Compound  Symmetry  System  Theory  Result  measured
Pd3O8  No. 148  on the lattice of Ni3O8  PBEsol+DMFT  γ_el 23.06 mJ/(mol K²)  -
HfCoGe  No. 62  +2.4% biaxial strain in the (001) plane, other dimensions held  PBEsol+DMFT  γ_el 7.161 mJ/(mol K²)  -
Fe2Pd8Al  C2/m  -  r²SCAN  energy above hull (E_hull) 29 meV atom⁻¹; cohesive energy 4.47 eV atom⁻¹; electronic density of states at the Fermi level N(E_F) 0.50 per eV per atom; bare Sommerfeld coefficient 12.9 mJ/(mol K²); ρ 10.36 g cm⁻³  -
Ti5Si  No. 65  -  r²SCAN  energy above hull (E_hull) 75 meV atom⁻¹; cohesive energy 4.96 eV atom⁻¹; electronic density of states at the Fermi level N(E_F) 0.73 per eV per atom; bare Sommerfeld coefficient 10.38 mJ/(mol K²); ρ 4.56 g cm⁻³  -
LaFe6Sn6  No. 191  -  r²SCAN  energy above hull (E_hull) 125 meV atom⁻¹; cohesive energy 4.01 eV atom⁻¹; electronic density of states at the Fermi level N(E_F) 0.51 per eV per atom; bare Sommerfeld coefficient 15.6 mJ/(mol K²); ρ 8.29 g cm⁻³; heat of formation with spin-orbit effects included -0.046 eV atom⁻¹  -
NiPd3Zn2  No. 65  -  r²SCAN  energy above hull (E_hull) 52 meV atom⁻¹; cohesive energy 3.70 eV atom⁻¹; electronic density of states at the Fermi level N(E_F) 0.35 per eV per atom; bare Sommerfeld coefficient 4.98 mJ/(mol K²); ρ 10.39 g cm⁻³  -
Mg3Pd3Ga8  No. 71  -  r²SCAN  energy above hull (E_hull) 60 meV atom⁻¹; cohesive energy 3.22 eV atom⁻¹; electronic density of states at the Fermi level N(E_F) 0.29 per eV per atom; bare Sommerfeld coefficient 9.5 mJ/(mol K²); ρ 6.44 g cm⁻³  -
La2IrPd3Sb4  No. 115  -  r²SCAN  energy above hull (E_hull) 67 meV atom⁻¹; cohesive energy 4.61 eV atom⁻¹; electronic density of states at the Fermi level N(E_F) 0.44 per eV per atom; bare Sommerfeld coefficient 10.4 mJ/(mol K²); ρ 9.32 g cm⁻³; heat of formation with spin-orbit effects included -0.857 eV atom⁻¹  -
AuAgSn  No. 216  -  PET-OMAD-S (machine-learned potential)  wavenumber of the lowest-lying optical phonon at the Brillouin zone centre (negative if imaginary) 108.9 1/cm; mean linear thermal expansivity at 300 K 17.29 10⁻⁶/K; mean Gruneisen parameter ⟨γ⟩ (300 K) 2.383; heat capacity at constant pressure (300 K) 75.99 J/(mol K); standard entropy at 298.15 K 147.69 J/(mol K)  -
Ti2PdPtCu2Al2  No. 115  -  r²SCAN  energy above hull (E_hull) 3 meV atom⁻¹; cohesive energy 4.93 eV atom⁻¹; electronic density of states at the Fermi level N(E_F) 0.44 per eV per atom; bare Sommerfeld coefficient 8.24 mJ/(mol K²); ρ 8.42 g cm⁻³; heat of formation with spin-orbit effects included -0.664 eV atom⁻¹  -
Mg4TiZn5  No. 123  -  r²SCAN  energy above hull (E_hull) 63 meV atom⁻¹; cohesive energy 1.99 eV atom⁻¹; electronic density of states at the Fermi level N(E_F) 0.38 per eV per atom; bare Sommerfeld coefficient 8.9 mJ/(mol K²); ρ 4.66 g cm⁻³  -
B20 NiSi  P213  -3% biaxial strain in the (001) plane  PBEsol+DMFT  γ_el 1.202 mJ/(mol K²)  unstrained NiSi (Pnma): Sommerfeld coefficient 1.73 mJ/(mol K²)
CsTlHg2S4  No. 23  -  r²SCAN, harmonic, at constant volume  harmonic heat capacity at 298 K by r2SCAN 188.0 J/(mol K)  -
luzonite-type In0.25Ga0.75N  -  -  PET-OMAD-S (machine-learned potential)  mean linear thermal expansivity at 300 K 4.348 10⁻⁶/K; mean Gruneisen parameter ⟨γ⟩ (300 K) 0.872; heat capacity at constant pressure (300 K) 36.98 J/(mol K); standard entropy at 298.15 K 36.84 J/(mol K)  -
Sc4GeAs3  Pm-3m  -  r²SCAN  energy above hull (E_hull) 72 meV atom⁻¹; cohesive energy 4.92 eV atom⁻¹; electronic density of states at the Fermi level N(E_F) 0.26 per eV per atom; bare Sommerfeld coefficient 4.88 mJ/(mol K²); ρ 4.80 g cm⁻³  -
Sc4Ni3Ru  P4/mmm  -  r²SCAN  energy above hull (E_hull) 6 meV atom⁻¹; cohesive energy 5.07 eV atom⁻¹; electronic density of states at the Fermi level N(E_F) 0.60 per eV per atom; bare Sommerfeld coefficient 11.36 mJ/(mol K²); ρ 6.01 g cm⁻³  -
Hf2Ti5In5  No. 12  -  r²SCAN  energy above hull (E_hull) 43 meV atom⁻¹; cohesive energy 4.22 eV atom⁻¹; electronic density of states at the Fermi level N(E_F) 0.50 per eV per atom; bare Sommerfeld coefficient 14.0 mJ/(mol K²); ρ 8.20 g cm⁻³; heat of formation with spin-orbit effects included -0.208 eV atom⁻¹  -
TiNb3Mo4  No. 47  -  r²SCAN  energy above hull (E_hull) 27 meV atom⁻¹; cohesive energy 5.91 eV atom⁻¹; electronic density of states at the Fermi level N(E_F) 0.88 per eV per atom; bare Sommerfeld coefficient 16.64 mJ/(mol K²); ρ 8.98 g cm⁻³  -
RuBiSe  No. 14  -  PET-OMAD-S (machine-learned potential)  wavenumber of the lowest-lying optical phonon at the Brillouin zone centre (negative if imaginary) 68.90 1/cm; mean linear thermal expansivity at 300 K 9.191 10⁻⁶/K; mean Gruneisen parameter ⟨γ⟩ (300 K) 1.654; heat capacity at constant pressure (300 K) 71.64 J/(mol K); standard entropy at 298.15 K 101.97 J/(mol K)  -
CrGa  No. 227  -  PBEsol+DMFT  γ_el 5.744 mJ/(mol K²)  -
Y4PtAg  No. 216  -  r²SCAN  energy above hull (E_hull) 2 meV atom⁻¹; cohesive energy 4.78 eV atom⁻¹; electronic density of states at the Fermi level N(E_F) 0.77 per eV per atom; bare Sommerfeld coefficient 10.92 mJ/(mol K²); ρ 7.00 g cm⁻³; heat of formation with spin-orbit effects included -0.607 eV atom⁻¹  -
AuRhO2  R-3m  -  GGA-PBEsol  standard entropy at 298.15 K 86.48 J/(mol K)  -
MoPt2Se4Te2  No. 8  -  PBEsol+DMFT  γ_el 22.023 mJ/(mol K²)  -
ordered W0.5Mo0.5GeSi  No. 123  (110) slab, 6.9 Å film  PBEsol+DMFT  γ_el 5.634 mJ/(mol K²)  -